Computed values

r2SCAN+rVV10 run on amorphous niobium hafnium oxide (Hf/(Nb+Hf) = 0.46) (remark: a learned potential made the glass) finished: vibrational entropy at 300 K = 2.37 k_B per atom, zero-point energy = 70.5 meV/atom
r²SCAN run on CInRh3 (Pm-3m) finished: energy above hull = 32 meV/atom, cohesive energy = 5.47 eV/atom, states at Fermi level = 0.17 per eV per atom, unenhanced Sommerfeld coefficient = 2.05 mJ/(mol K²), density = 10.63 g/cm³
r2SCAN+U run on Mg5O6V (C2/m) finished: isochoric heat capacity (50 K) = 6 J/(mol K), isochoric heat capacity (100 K) = 52 J/(mol K), isochoric heat capacity (200 K) = 164 J/(mol K), isochoric heat capacity (298 K) = 223 J/(mol K), isochoric heat capacity (600 K) = 277 J/(mol K), isochoric heat capacity (1000 K) = 290 J/(mol K)
r²SCAN run on Pd5Pb3 finished: volume change on forming from the elements = -9.77 %, heat of formation = -232.8 kJ/mol, energy above competing phases = -4.56 kJ/mol, Young's modulus = 82.4 GPa, bulk modulus = 112 GPa, shear modulus = 30 GPa
r²SCAN run on SrPt2Zn3 (P6/mmm) finished: energy above hull = 24 meV/atom, cohesive energy = 3.59 eV/atom, states at Fermi level = 0.38 per eV per atom, unenhanced Sommerfeld coefficient = 5.40 mJ/(mol K²), density = 10.17 g/cm³, formation energy with spin-orbit coupling = -0.640 eV/atom
PBEsol+DMFT run on Ni2Se3(0001) surface (R-3c), thickness t = 7.8 Å finished: electronic heat capacity coefficient γ = 12.465 mJ/(mol K²)
PBEsol+DMFT run on Co6Ru(10-11) surface (R-3), thickness t = 4.1 Å finished: electronic heat capacity coefficient γ = 177.94 mJ/(mol K²)
r2SCAN+U, quasi-harmonic to first order, at constant pressure, with the electrons' part, if any run on barium nickel tantalate (Ba3NiTa2O9) (P-3m1) finished: heat capacity at constant pressure at 300 K by r2SCAN+U = 309 J/(mol K)
r2SCAN+rVV10 run on BaLaTe4 (C2/m) finished: vibrational entropy (50 K) = 58.8 J/(mol K), vibrational entropy (100 K) = 136.8 J/(mol K), vibrational entropy (200 K) = 232.8 J/(mol K), vibrational entropy (298 K) = 291.0 J/(mol K), vibrational entropy (600 K) = 394.8 J/(mol K), vibrational entropy (1000 K) = 471.0 J/(mol K)
PBEsol+DMFT run on Co2Cu3Pt2 (C2/m), (001) plane strained biaxially by +1.5% finished: electronic heat capacity coefficient γ = 170.24 mJ/(mol K²)
r²SCAN run on SiO2 (P21/c) finished: isochoric heat capacity (50 K) = 6.9 J/(mol K), isochoric heat capacity (100 K) = 16.2 J/(mol K), isochoric heat capacity (200 K) = 32.7 J/(mol K), isochoric heat capacity (298 K) = 44.1 J/(mol K), isochoric heat capacity (600 K) = 62.1 J/(mol K), isochoric heat capacity (1000 K) = 69.6 J/(mol K) [lab value: SiO2 (tridymite): heat capacity = 44.4 J/(mol K) (298 K)]
r2SCAN+rVV10 run on UNI (P4/nmm) finished: energy above hull = 0.0 meV/atom, cohesive energy = 5.72 eV/atom, states at Fermi level = 0.48 per eV per atom, unenhanced Sommerfeld coefficient = 3.39 mJ/(mol K²), density = 8.74 g/cm³, formation energy with spin-orbit coupling = -1.659 eV/atom
r2SCAN+rVV10 run on Rb3Pb2NpTe6 (C2/m) finished: energy above hull = 41 meV/atom, cohesive energy = 3.33 eV/atom, states at Fermi level = 0.40 per eV per atom, unenhanced Sommerfeld coefficient = 11.3 mJ/(mol K²), density = 6.00 g/cm³, formation energy with spin-orbit coupling = -0.913 eV/atom
r2SCAN, harmonic, at constant volume run on Y6IrS5 (C2/m) finished: harmonic heat capacity at 298 K by r2SCAN = 280 J/(mol K)
r²SCAN run on WMo2 (C2/m) finished: energy above hull = 9 meV/atom, cohesive energy = 6.41 eV/atom, states at Fermi level = 0.48 per eV per atom, unenhanced Sommerfeld coefficient = 3.42 mJ/(mol K²), density = 13.22 g/cm³, formation energy with spin-orbit coupling = 0.009 eV/atom
r2SCAN+rVV10 run on BrLaO7Pb6 (Cmcm) finished: isochoric heat capacity (50 K) = 132 J/(mol K), isochoric heat capacity (100 K) = 213 J/(mol K), isochoric heat capacity (200 K) = 297 J/(mol K), isochoric heat capacity (298 K) = 332 J/(mol K), isochoric heat capacity (600 K) = 362 J/(mol K), isochoric heat capacity (1000 K) = 369 J/(mol K)
r2SCAN+rVV10 run on AgTeSe4 (P2/c) finished: energy above hull = 119 meV/atom, cohesive energy = 2.68 eV/atom, states at Fermi level = 0.35 per eV per atom, unenhanced Sommerfeld coefficient = 4.92 mJ/(mol K²), density = 5.65 g/cm³, formation energy with spin-orbit coupling = 0.068 eV/atom
r²SCAN run on BeS2Zn (Pmn21) finished: vibrational entropy (50 K) = 6.0 J/(mol K), vibrational entropy (100 K) = 22.0 J/(mol K), vibrational entropy (200 K) = 58.0 J/(mol K), vibrational entropy (298 K) = 88.0 J/(mol K), vibrational entropy (600 K) = 150.4 J/(mol K), vibrational entropy (1000 K) = 199.6 J/(mol K)
r²SCAN run on Al3Hf2N3Ti4 (C2/c) finished: energy above hull = 2 meV/atom, cohesive energy = 5.98 eV/atom, states at Fermi level = 0.43 per eV per atom, unenhanced Sommerfeld coefficient = 12.1 mJ/(mol K²), density = 6.76 g/cm³, formation energy with spin-orbit coupling = -1.258 eV/atom
r²SCAN run on Al3RuSc12 (P4/mmm) finished: energy above hull = 98 meV/atom, cohesive energy = 4.31 eV/atom, states at Fermi level = 0.77 per eV per atom, unenhanced Sommerfeld coefficient = 29.0 mJ/(mol K²), density = 3.50 g/cm³
PBEsol+DMFT run on As4PdSr3 (Immm) finished: electronic heat capacity coefficient γ = 2.824 mJ/(mol K²)
r2SCAN+rVV10 run on Hg2ILi (Cmcm) finished: energy above hull = 81 meV/atom, cohesive energy = 1.74 eV/atom, states at Fermi level = 0.10 per eV per atom, unenhanced Sommerfeld coefficient = 0.92 mJ/(mol K²), density = 7.90 g/cm³, formation energy with spin-orbit coupling = -0.586 eV/atom
PET-OMAD-S (machine-learned potential) run on gallium mononitride (GaN) (P42/mnm) finished: lowest optical phonon at the zone centre (negative if imaginary) = 77.08 cm⁻¹, mean linear thermal expansion coefficient at 300 K = 4.096 10⁻⁶/K, mean Grüneisen parameter at 300 K = 0.819, heat capacity at constant pressure at 300 K = 36.18 J/(mol K), entropy at 298.15 K = 34.40 J/(mol K) [lab value: GaN (P63mc): heat capacity = 36 J/(mol K), standard entropy = 36.5 J/(mol K) (powder, 298 K, heat-capacity calorimetry); GaN (hexagonal, P63mc): linear thermal expansion coefficient = 5.59 10⁻⁶/K (used for in-plane mismatch)]
r²SCAN run on BaIr5La8 (C2/m) finished: energy above hull = 16 meV/atom, cohesive energy = 5.60 eV/atom, states at Fermi level = 0.73 per eV per atom, unenhanced Sommerfeld coefficient = 24.1 mJ/(mol K²), density = 7.71 g/cm³, formation energy with spin-orbit coupling = -0.634 eV/atom
r2SCAN+rVV10 run on amorphous Si60N21B11H8 at 2.279 g/cm³ (remark: a learned potential made the glass; the alloy has partly unmixed) finished: vibrational entropy at 300 K = 1.80 k_B per atom, zero-point energy = 96.7 meV/atom
PBEsol+DMFT run on CoFeSiTi (F-43m), (001) plane strained biaxially by -0.75% finished: electronic heat capacity coefficient γ = 21.804 mJ/(mol K²)
PBEsol+DMFT run on HfNTi(001) surface (C2/m), thickness t = 4.8 Å finished: electronic heat capacity coefficient γ = 3.336 mJ/(mol K²)
r²SCAN run on InLaPtRh (P-3m1) finished: energy above hull = 68 meV/atom, cohesive energy = 5.20 eV/atom, states at Fermi level = 0.53 per eV per atom, unenhanced Sommerfeld coefficient = 4.96 mJ/(mol K²), density = 10.66 g/cm³, formation energy with spin-orbit coupling = -0.820 eV/atom
r²SCAN run on Hg3Li8 (R-3m) finished: energy above hull = 4 meV/atom, cohesive energy = 1.57 eV/atom, states at Fermi level = 0.36 per eV per atom, unenhanced Sommerfeld coefficient = 9.5 mJ/(mol K²), density = 5.77 g/cm³, formation energy with spin-orbit coupling = -0.329 eV/atom
r²SCAN run on Cu3S3TeV (R3m) finished: vibrational entropy (50 K) = 27.2 J/(mol K), vibrational entropy (100 K) = 80.0 J/(mol K), vibrational entropy (200 K) = 172.8 J/(mol K), vibrational entropy (298 K) = 241.6 J/(mol K), vibrational entropy (600 K) = 372.8 J/(mol K), vibrational entropy (1000 K) = 472.8 J/(mol K)
r²SCAN run on Y3Ni6Sn5 (Immm) finished: energy above hull = 17 meV/atom, cohesive energy = 4.56 eV/atom, states at Fermi level = 0.79 per eV per atom, unenhanced Sommerfeld coefficient = 26.2 mJ/(mol K²), density = 7.90 g/cm³, formation energy with spin-orbit coupling = -0.515 eV/atom
r²SCAN run on Au7GaSb2Sn2 (I4/mmm) finished: energy above hull = 89 meV/atom, cohesive energy = 3.21 eV/atom, states at Fermi level = 0.40 per eV per atom, unenhanced Sommerfeld coefficient = 11.3 mJ/(mol K²), density = 11.78 g/cm³, formation energy with spin-orbit coupling = -0.015 eV/atom